Task: estimate the DFT (r2SCAN) result for Ba2CdNpO6 (P2_1/c).
Answer: magnetic moment 0.00 μ_B/atom

Task: estimate the DFT (r2SCAN) result for Nb2CuSn (P4/mmm).
Answer: R at λ = 450 nm 50 %, R at λ = 550 nm 50 %, R at λ = 633 nm 51 % and R at λ = 650 nm 52 %

Task: estimate the DFT (r2SCAN) result for CaPdSi3 (I4mm).
Answer: calculated energy gap 0.00 eV

Q: What does r2SCAN with HSE06 band edges give for the V_Ba defect in Dion–Jacobson CsBa2Ta3O10?
A: The number of unpaired spins in charge state +1 is 1, the number of unpaired spins in charge state 0 is 0.00 and the number of unpaired spins in charge state -2 is 0.00.

Task: estimate the mBEEF result for cubic perovskite BaNbO3.
Answer: volume per atom 13.8 Å3/atom
Experimentally, it has a volume of 13.18 Å³/atom (diffraction).

Task: estimate the DFT (r2SCAN) result for Zr4TaMoC2N2 (Pmma).
Answer: volumetric mass density 8.46 g/cm^3, formation energy with respect to competing phases 70 meV/atom, cohesive energy 7.31 eV atom⁻¹ and density of states at the Fermi level 0.29 per eV per atom

Q: What does r2SCAN+U give for Cs2HgPuBr6 (Pmmn)?
A: The closest Pu–Br contact distance is 2.76 angstrom, the closest Hg–Br contact distance is 3.52 angstrom and the closest Cs–Br contact distance is 3.66 angstrom.

Task: estimate the r2SCAN + SOC result for NbFeNiRu (Pmmm).
Answer: m_orb(Nb) for M ∥ b -0.006 μ_B, m_orb(Ni) for M ∥ b 0.006 μ_B, m_orb(Nb) for M ∥ a -0.010 μ_B and m_orb(Fe) for M ∥ a 0.055 μ_B

Task: estimate the a learned potential result for a-As16Sb23Te61.
Answer: specific mass 5.853 g/cm^3, number density of atoms 29.914 atoms/nm³ and average coordination 2.953

Q: What does DFT-PBEsol give for the PdNi2Sn4(110) surface (C2/m) (t_film = 3.9 Å)?
A: The vacuum work function is 4.52 eV.

Task: estimate the DFT (r2SCAN) result for Pt3Ga7 (Im-3m).
Answer: DOS at EF with SOC 0.24 per eV per atom

Task: estimate the DFT (r2SCAN) result for BeGaF5 (C2/c).
Answer: electron m* (∥ c) 0.62 m₀, me* (⊥ bc) 0.70 m₀ and electron effective mass along b 0.74 m₀

Q: What does DFT (r2SCAN) give for InF3 (Pm-3m)?
A: The dimensionless Fröhlich coupling strength for electrons is 3.80, the polaronic binding energy of a conduction electron is 169 meV, the polaron mass for electrons is 1.0 m₀, the αh is 11.4 and the ⟨ħω_LO⟩ is 42 meV.

Q: What does DFT-PBEsol give for Zn3ZrTi2N6 (P31m)?
A: The B0 is 197 GPa.

Task: estimate the Boltzmann equation in r2SCAN+rVV10 result for defect chalcopyrite manganese selenogallate (remark: without scattering by spins).
Answer: κL anisotropy (max/min) at 300 K from the r²SCAN phonon BTE 1.42, lowest directional κL at 300 K (r2SCAN, phonon BTE) 5.35 W/m-K and average κ_lat (r2SCAN+vdW, 300 K) 6.09 W/m-K

Q: What does r2SCAN + SOC give for electron transport in delafossite copper tantalum nitride (remark: The undoped crystal's own electrons and holes change the coefficient by 10 μV/K or more up to 10¹⁸ per cm³ at 600 K and up to 10¹⁹ at 900 K, and the second set's often at heavier doping and lower temperature too. Those values hang on the gap, and on giving electrons and holes the same relaxation time. r2SCAN usually makes a gap too narrow. HSE06 gives these bands a gap of 1.45 eV)?
A: The thermopower S with 1e+18 carriers/cm³ at 600 K is -656 μV/K, the thermopower S with 1e+19 carriers/cm³ at 600 K is -470 μV/K, the thermopower S with 1e+20 carriers/cm³ at 600 K is -276 μV/K and the thermopower S with 1e+21 carriers/cm³ at 600 K is -102 μV/K.

Task: estimate the DFT (r2SCAN) result for Ru5AlGe4 (P4/mmm).
Answer: N(EF) 0.19 per eV per atom

Task: estimate the DFT (r2SCAN) result for Na2GaBS4 (I-4).
Answer: electron mass m* in the basal (ab) plane 0.63 m₀ and electron m* (∥ c) 0.66 m₀

Q: What does r2SCAN+rVV10 shifted to the HSE06 gap give for RbKBe2Cl6 (C2/c)?
A: The n(589 nm) at 25° from c is 1.55, the nb(589 nm) is 1.59 and the RI at 589 nm (vibration direction 46° from a) is 1.60.

Q: What does r2SCAN+rVV10 give for P63/mmc Ru(0001) on Fm-3m CaF2(111)?
A: The closest atomic contact across the interface is 2.26 angstrom and the interfacial dipole energy is 1.40 eV.

Task: estimate the DFT (r2SCAN) result for GdMoO4Br (P-1) (evaluated at temperature T = 300 K).
Answer: frequency ω at which the normalized cumulative κL of 100 nm grains reaches 50% 47 cm^-1 and frequency ω at which the normalized cumulative κL of 100 nm grains reaches 90% 282 cm^-1

Q: What does r2SCAN+rVV10 shifted to the HSE06 gap give for K3Sm2TbSe6 (C2/m)?
A: The refractive index in the long-wavelength limit is 2.29, the ε_inf is 5.25, the n(589 nm) is 2.44, the birefringence Δn at long wavelengths is 0.134, the birefringence Δn at 589 nm is 0.186 and the V-number is 10.

Q: What does hybrid DFT (HSE06) give for tristrontium dinitride (R-3)?
A: The calculated energy gap is 0.39 eV.

Task: estimate the DFT (r2SCAN) result for Pd7InP2 (I4/mmm).
Answer: volume-normalized absorption cross section of a small nanosphere in water (400–700 nm) 19 μm²/μm³ and volume-normalized absorption cross section of a small nanosphere in water (700–1350 nm) 4.5 μm²/μm³